We ran r2SCAN on Ca2Zn15In2 (space group R-3m) and found that its states at the Fermi level is 0.24 per eV per atom.
When MgC₂ (space group C2/m, no. 12) is calculated with r2SCAN, the lowest optical phonon at the zone centre (negative if imaginary) is 153.0 cm⁻¹.
Experimentally, In2O3 (Ia-3) has a highest zone-centre phonon of 628 cm⁻¹ (cubic bixbyite, powder, 300 K, Raman scattering). When cubic In₂O₃ is calculated with r2SCAN (remark: without LO-TO splitting), the highest zone-center phonon frequency is 620 cm-1.
When Yb substituting for Al (Yb_{Al}) in Al₂O₃ glass is calculated with HSE06 (remark: this method missed its lab check; a learned potential made the glass; often inside a band), the standard deviation over sites of the vertical level above valence band (charge 0 to -1) is 0.35 eV.
We ran PBEsol on NbW₂Al (space group P4/mmm, no. 123) and found that its bulk modulus is 226 GPa.
We ran HSE06 on the tetragonal perovskite SrHfO₃ (1 1 0) surface (Sr₂O₂ termination above O, from the bulk band edges) and found that its surface ionization energy is 5.3 eV.
When CsRb₂AuO (space group P4/mmm, no. 123) is calculated with r2SCAN+rVV10, the mean Bader basin volume (Cs) is 37.8 Å³, the mean Bader basin volume (Rb) is 29.6 Å³, the mean Bader basin volume (Au) is 53.1 Å³ and the mean Bader basin volume (O) is 19.9 Å³.
We ran r2SCAN+rVV10 on CaMn2Bi2 (space group P-3m1) and found that its energy above hull is 8 meV/atom, its cohesive energy is 3.25 eV/atom, its density is 6.82 g/cm³ and its formation energy with spin-orbit coupling is -0.378 eV/atom.
When BaPd₅Sb₂ (space group Immm, no. 71) is calculated with r2SCAN, the interband ε2 (0.5 eV) is 81, the interband ε2 (0.75 eV) is 31, the interband ε2 (1 eV) is 23, the interband ε2 (1.25 eV) is 19, the interband ε2 (1.5 eV) is 17 and the interband ε2 (2 eV) is 14.
When Ti₆Al₂O (space group P3̄m1, no. 164) is calculated with SCAN+rVV10, the computed band gap is 0.0 eV.
We ran r2SCAN on ordered Ba₀.₅Sr₀.₅NbO₃ (space group P4/mmm, no. 123) and found that its permittivity at 633 nm (ε1) is -1.3 and its permittivity at 633 nm (ε2) is 0.30.
We ran r2SCAN on YZnGa2Al (space group I-4m2) and found that its colour CIELAB (L*) is 80, its colour CIELAB (a*) is 0.00, its colour CIELAB (b*) is -2 and its colour CIELAB (C*) is 2.
When ZnBeS₂ (space group Cm, no. 8) (T = 600 K) is calculated with r2SCAN, the cubic forces at classical thermal displacements percent of harmonic is 25, the four phonon percent of heat carrying phonons scattering is 12 and the tunnelling percent of conductivity is 2.
We ran r2SCAN+SOC on electron transport in suredaite (PbSnS₃) (remark: The undoped crystal's own electrons and holes change the coefficient by 10 μV/K or more up to 10¹⁸ per cm³ at 900 K, and the second set's often at heavier doping and lower temperature too. Those values hang on the gap, and on giving electrons and holes the same relaxation time. r2SCAN usually makes a gap too narrow. HSE06 gives these bands a gap of 1.56 eV) and found that its Seebeck coefficient at 600 K (doping 1e+18 per cm³) is -667 μV/K, its Seebeck coefficient at 600 K (doping 1e+19 per cm³) is -469 μV/K, its Seebeck coefficient at 600 K (doping 1e+20 per cm³) is -274 μV/K and its Seebeck coefficient at 600 K (doping 1e+21 per cm³) is -96 μV/K.
When Sr₃SSe₂ (space group P3̄m1, no. 164) is calculated with r2SCAN, the elastic constant C13 is 30.88 GPa, the elastic constant C33 is 79.66 GPa, the elastic constant C44 is 38.82 GPa, the Poisson's ratio (Hill average) is 0.227, the longitudinal speed of sound in a polycrystal is 4.606 km/s and the transverse speed of sound in a polycrystal is 2.738 km/s.
We ran r2SCAN+rVV10 on C10H10Cl2N2O8 (space group P21/c) and found that its electron mass (at 10° from a) is 2.2 m_e, its electron mass (along b) is 8.5 m_e and its electron mass (at 10° from the normal to the ab plane) is 11 m_e.
We ran r2SCAN on CaYAlO₄ (space group I4mm, no. 107) and found that its energy above hull is 16 meV/atom, its cohesive energy is 6.52 eV/atom and its density is 4.67 g/cm³.
When ZrNi₂Si₂ (space group I4/mmm, no. 139) (at the lattice parameters of TaNi₂Si₂) is calculated with PBEsol, the lowest optical phonon at the zone centre (negative if imaginary) is 191.8 cm⁻¹.
When Sr₂Ir (space group Fm3̄m, no. 225) is calculated with r2SCAN, the phonon-limited resistivity at 300 K is 42 μΩ cm.
We ran r2SCAN on In₅Ga₅Sn (space group P6̄m2, no. 187) and found that its interband ε2 (0.5 eV) is 215, its interband ε2 (0.75 eV) is 140, its interband ε2 (1 eV) is 106, its interband ε2 (1.25 eV) is 67, its interband ε2 (1.5 eV) is 46 and its interband ε2 (2 eV) is 23.
When SrAu₁₀In (space group Pmmm, no. 47) is calculated with r2SCAN, the mean interband ε2 from 800 to 2500 nm is 43.
We ran r2SCAN on NdPt4Ge12 (space group Im-3) and found that its mean Bader basin volume (Nd) is 21.0 Å³, its mean Bader basin volume (Pt) is 22.1 Å³ and its mean Bader basin volume (Ge) is 17.8 Å³.
When electrons in AlB2-type ZrB2 (space group P6/mmm) is calculated with r2SCAN+SOC (remark: The undoped crystal's own electrons and holes change the coefficient by 10 μV/K or more up to 10²¹ per cm³ at 300 K, up to 10²¹ at 600 K and up to 10²¹ at 900 K, and the second set's often at heavier doping and lower temperature too. Those values hang on the overlap, and on giving electrons and holes the same relaxation time. r2SCAN can close a real gap. HSE06 gives these bands no gap), the highest power factor over relaxation time (300 K) is 5.2 ×10¹⁰ W/(m K² s), the highest power factor over relaxation time (600 K) is 21 ×10¹⁰ W/(m K² s) and the highest power factor over relaxation time (900 K) is 44 ×10¹⁰ W/(m K² s).
When In3Se4 (space group R-3m) is calculated with r2SCAN, the electron phonon coupling lambda is 0.72, the three lowest branches share of lambda is 54 %, the superconducting temperature is 1.9 K, the superconducting temperature anisotropic is 2.0 K, the superconducting temperature by McMillan's formula is 2.2 K and the superconducting temperature by Allen and Dynes formula is 2.2 K.